First-principles data

r2SCAN gives CaIn2P2 in #194 (evaluated at temperature T = 600 K) a lattice thermal conductivity of 2.8 W/(m·K), an isotopically pure lattice thermal conductivity of 2.9 W/(m·K), a κL at 100 nm grain size of 1.9 W/(m·K), a thermal diffusivity α (lattice only) of 1.7 mm²/s, a CV per unit volume of 1.64 MJ/(m³ K) and a heat-capacity-weighted anharmonic phonon linewidth as a percentage of frequency of 3.4. r2SCAN gives CaMg2SbN in #123 (evaluated at temperature T = 300 K) a phononic part of the thermal conductivity for heat flow along the crystallographic a axis of 6.3 W/(m·K), a b-direction phonon thermal conductivity kph of 6.3 W/(m·K) and a lattice thermal conductivity κl in the c direction of 4.2 W/(m·K). r2SCAN predicts that Mg2RuH4 in #63 (evaluated at temperature T = 300 K) has a lattice thermal conductivity of 7.2 W/(m·K), an isotopically pure lattice thermal conductivity of 7.3 W/(m·K), a κL at 100 nm grain size of 4.9 W/(m·K), a thermal diffusivity α (lattice only) of 3.1 mm²/s and a CV per unit volume of 2.32 MJ/(m³ K). r2SCAN predicts that CsSb(PO4)2 in #147 (evaluated at temperature T = 300 K) has a phononic part of the thermal conductivity for heat flow along the crystallographic a axis of 3.0 W/(m·K), a b-direction phonon thermal conductivity kph of 3.0 W/(m·K) and a lattice thermal conductivity κl in the c direction of 0.98 W/(m·K). r2SCAN+rVV10 gives chalcopyrite zinc tin arsenide (evaluated at temperature T = 600 K) a phononic part of the thermal conductivity for heat flow along the crystallographic a axis of 7.7 W/(m·K), a b-direction phonon thermal conductivity kph of 7.7 W/(m·K) and a lattice thermal conductivity κl in the c direction of 8.0 W/(m·K). r2SCAN+rVV10 predicts that Sr5Br8Cl2 in P4/n (at 300 K) has a phononic part of the thermal conductivity for heat flow along the crystallographic a axis of 0.90 W/(m·K), a b-direction phonon thermal conductivity kph of 0.90 W/(m·K) and a lattice thermal conductivity κl in the c direction of 0.76 W/(m·K). r2SCAN+rVV10 gives CaBi2Se4 in #166 (evaluated at temperature T = 600 K) a lattice thermal conductivity of 1.2 W/(m·K), an isotopically pure lattice thermal conductivity of 1.2 W/(m·K), a κL at 100 nm grain size of 0.99 W/(m·K), a thermal diffusivity α (lattice only) of 0.84 mm²/s, a CV per unit volume of 1.45 MJ/(m³ K) and a heat-capacity-weighted anharmonic phonon linewidth as a percentage of frequency of 5.3. r2SCAN+U gives Ag2NiMnO4 in #10 (evaluated at temperature T = 300 K) a lattice thermal conductivity of 23 W/(m·K), an isotopically pure lattice thermal conductivity of 23 W/(m·K), a κL at 100 nm grain size of 14 W/(m·K), a thermal diffusivity α (lattice only) of 8.2 mm²/s, a CV per unit volume of 2.76 MJ/(m³ K) and a heat-capacity-weighted anharmonic phonon linewidth as a percentage of frequency of 0.85. r2SCAN+U gives MnPtTeO6 in #163 (evaluated at temperature T = 600 K) a lattice thermal conductivity of 6.0 W/(m·K), an isotopically pure lattice thermal conductivity of 6.0 W/(m·K), a κL at 100 nm grain size of 4.4 W/(m·K), a thermal diffusivity α (lattice only) of 1.9 mm²/s, a CV per unit volume of 3.20 MJ/(m³ K) and a heat-capacity-weighted anharmonic phonon linewidth as a percentage of frequency of 1.8. r2SCAN gives Na6MnS4 in #186 (evaluated at temperature T = 300 K) a lattice thermal conductivity of 1.5 W/(m·K), an isotopically pure lattice thermal conductivity of 1.5 W/(m·K), a κL at 100 nm grain size of 1.2 W/(m·K), a thermal diffusivity α (lattice only) of 0.82 mm²/s, a CV per unit volume of 1.78 MJ/(m³ K) and a heat-capacity-weighted anharmonic phonon linewidth as a percentage of frequency of 3.7. r2SCAN predicts that NiSi3P4 in #121 (evaluated at temperature T = 300 K) has a phononic part of the thermal conductivity for heat flow along the crystallographic a axis of 49 W/(m·K), a b-direction phonon thermal conductivity kph of 49 W/(m·K) and a lattice thermal conductivity κl in the c direction of 42 W/(m·K). As measured, it has a thermal conductivity of 10 W/(m K) (polycrystal, 300 K, PPMS thermal transport option). r2SCAN+U gives rhombohedral iron chlorine boracite (evaluated at temperature T = 600 K) a lattice thermal conductivity of 5.2 W/(m·K), an isotopically pure lattice thermal conductivity of 5.3 W/(m·K), a κL at 100 nm grain size of 3.7 W/(m·K), a thermal diffusivity α (lattice only) of 1.5 mm²/s, a CV per unit volume of 3.56 MJ/(m³ K) and a heat-capacity-weighted anharmonic phonon linewidth as a percentage of frequency of 2.3. r2SCAN gives Ba3Ho2Cu2PtO10 in #12 (evaluated at temperature T = 300 K) a lattice thermal conductivity of 3.9 W/(m·K), an isotopically pure lattice thermal conductivity of 3.9 W/(m·K), a κL at 100 nm grain size of 2.7 W/(m·K), a thermal diffusivity α (lattice only) of 1.6 mm²/s, a CV per unit volume of 2.42 MJ/(m³ K) and a heat-capacity-weighted anharmonic phonon linewidth as a percentage of frequency of 2.2. r2SCAN+rVV10 gives VP2S6 in P1 (at 300 K) a phononic part of the thermal conductivity for heat flow along the crystallographic a axis of 10 W/(m·K), a b-direction phonon thermal conductivity kph of 9.7 W/(m·K) and a lattice thermal conductivity κl in the c direction of 3.6 W/(m·K). r2SCAN predicts that NaGaSi2O6 clinopyroxene (evaluated at temperature T = 300 K) has a lattice thermal conductivity of 6.9 W/(m·K), an isotopically pure lattice thermal conductivity of 6.9 W/(m·K), a κL at 100 nm grain size of 4.9 W/(m·K), a thermal diffusivity α (lattice only) of 2.6 mm²/s, a CV per unit volume of 2.64 MJ/(m³ K) and a heat-capacity-weighted anharmonic phonon linewidth as a percentage of frequency of 1.7. r2SCAN gives CuAs2O6 in #12 (evaluated at temperature T = 300 K) a lattice thermal conductivity of 15 W/(m·K), an isotopically pure lattice thermal conductivity of 16 W/(m·K), a κL at 100 nm grain size of 9.8 W/(m·K), a thermal diffusivity α (lattice only) of 5.4 mm²/s, a CV per unit volume of 2.87 MJ/(m³ K) and a heat-capacity-weighted anharmonic phonon linewidth as a percentage of frequency of 1.1.